When TlCaInCl6 in P-31c is calculated with r²SCAN+rVV10, the mean Bader basin volume (Tl) is 32.7 Å³, the mean Bader basin volume (Ca) is 13.2 Å³, the mean Bader basin volume (In) is 13.6 Å³ and the mean Bader basin volume (Cl) is 34.1 Å³. When DyI3 in C2/m is calculated with r²SCAN+rVV10 (remark: 4f levels left out), the energy above hull is 0.0 meV/atom, the density is 5.33 g/cm³ and the formation energy with spin-orbit coupling is -1.591 eV/atom. Measurements on DyI3 (hexagonal, R-3) find a formation enthalpy of -607 kJ/mol. We ran r²SCAN+rVV10 on P-421c Pd4S(001) on Pnma NiSi(001) and found that its work of separation is 4.27 J/m², its shortest distance across is 2.27 Å and its contact potential is 0.11 eV. When Ti2FeCo3GaGe in P3m1 is calculated with r2SCAN, the formation energy is -0.26 eV per atom. We ran r²SCAN+rVV10 on Ag3HfS4 in P-43m and found that its volume is 27.6 Å³ per atom. When PtIn2 in I4/mcm is calculated with HSE06, the formation energy is -0.53 eV per atom. When La4Ni3Sb8 in I-42m is calculated with r²SCAN+rVV10, the density is 7.35 g/cm³. We ran PBEsol + spin-orbit coupling on PtSbS in P2_13 and found that its electron phonon coupling lambda is 0.60, its three lowest branches share of lambda is 15 %, its superconducting temperature is 2.3 K, its superconducting temperature anisotropic is 2.6 K, its superconducting temperature by McMillan's formula is 2.7 K and its superconducting temperature by Allen and Dynes formula is 2.7 K. In the lab, it shows a superconducting temperature of 0.15 K (from the onset of zero resistance, on a polycrystal). We ran r2SCAN on langasite-type Ca3Ga3TaSi2O14 (remark: signs depend on the cell's orientation) and found that its electrons' part of the Pockels coefficient (r11) is 0.35 pm/V and its electrons' part of the Pockels coefficient (r41) is 0.00 pm/V. When Rb3CrTe4 in I-43m (-0.5% biaxial strain in the (001) plane) is calculated with PBEsol, the volume is 39.1 Å³ per atom. When RbBO2 in R-3c is calculated with LAK, the volume is 15.9 Å³ per atom. As measured, it has a volume of 16.12 Å³/atom (293 K, diffraction). We ran r²SCAN with HSE06 band edges on the interface between Rh2Sb and aluminum nitride (10-10) (remark: this method failed its lab check) and found that its electron barrier is 3.07 eV and its hole barrier is 2.54 eV. When AcN in P6_3mc is calculated with r2SCAN, the volume is 24.9 Å³ per atom. When C7H6O4S in P2_1/c is calculated with HSE06, the calculated least direct gap is 3.84 eV and the calculated band gap with spin-orbit coupling is 3.82 eV. When RbV4S8 in C2/m is calculated with HSE06, the calculated least direct gap is 0.43 eV. When ZrTi2AuC in P4/mmm is calculated with r2SCAN, the states at the Fermi level per eV per atom of its element (Zr 4d) is 0.37, the states at the Fermi level per eV per atom of its element (Ti 3d) is 0.71, the states at the Fermi level per eV per atom of its element (Au 5d) is 0.10 and the states at the Fermi level per eV per atom of its element (C 2p) is 0.043.